Computed values

## Mo₂NbNi₃Ru₃W₃ (No. 2)
PBEsol results
average volume per atom: 13.8 A^3/atom

## TaVMoRu (P4mm)
r²SCAN results
average volume per atom: 15.1 A^3/atom

## Cs₂Mg₂Te₃ (No. 12)
r2SCAN+rVV10 results
average volume per atom: 40.0 A^3/atom

## LaZnAs (P3m1)
PBEsol results
average volume per atom: 22.0 A^3/atom

## AsBaK (No. 216)
PET-OMat-S (machine-learned potential) results
average volume per atom: 40.6 A^3/atom

## AgZnAsO4 (I-4)
SevenNet-l3i5 (machine-learned potential) results
average volume per atom: 15.6 A^3/atom

## H2InBr5 (P1)
HSE06+D3(BJ) results
average volume per atom: 28.1 A^3/atom

## Al₅BeLi₄Mg₄NaTe₂₀Zn₅ (No. 82)
r²SCAN results
average volume per atom: 30.3 A^3/atom

## Ti2NiIr2AgAl2 (P-4m2)
r²SCAN results
average volume per atom: 14.4 A^3/atom

## Sr2TiNbO6 (C2/m)
SevenNet-0 (machine-learned potential) results
average volume per atom: 12.9 A^3/atom

## AuKS₂ (No. 127)
r2SCAN+rVV10 results
average volume per atom: 24.0 A^3/atom

## stannite Ag₂GeS₄Zn
r²SCAN results
average volume per atom: 21.4 A^3/atom

## Ga₂O₄Sr (No. 62)
r²SCAN results
average volume per atom: 11.0 A^3/atom
experiment: Ga2O4Sr (P21/c): volume = 14.42 Å³/atom (diffraction)

## Ga₆HfV₆ (No. 71)
r²SCAN results
average volume per atom: 15.5 A^3/atom

## Ag₂Al₇Ba₃ (No. 166)
r²SCAN results
average volume per atom: 23.7 A^3/atom

## Mg₄SSe₃ (No. 221)
PET-OMat-S (machine-learned potential) results
average volume per atom: 20.2 A^3/atom

## Ba0.1Ca0.9WO4 (I41/a), random alloy
r²SCAN results
average volume per atom: 13.4 A^3/atom

## ClO₃ScSr₂ (No. 129)
r²SCAN results
average volume per atom: 16.8 A^3/atom

## AlCrO₈Pt₂ (No. 71)
r²SCAN results
average volume per atom: 10.0 A^3/atom

## Sr2NiCuGe4 (Amm2)
r²SCAN results
average volume per atom: 20.2 A^3/atom

## Se (No. 221)
MACE-MPA-0 (machine-learned potential) results
average volume per atom: 23.5 A^3/atom
experiment: Se (P21/c): volume = 28.47 Å³/atom (173 K, diffraction)

## Ba(IO3)2·H2O (C2/c)
r²SCAN results
average volume per atom: 15.0 A^3/atom
experiment: volume = 14.91 Å³/atom (diffraction)

## double perovskite Ba₂MgMoO₆
r2SCAN+U results
average volume per atom: 13.3 A^3/atom

## FrPdSe2 (Cmcm)
HSE06 results
average volume per atom: 42.5 A^3/atom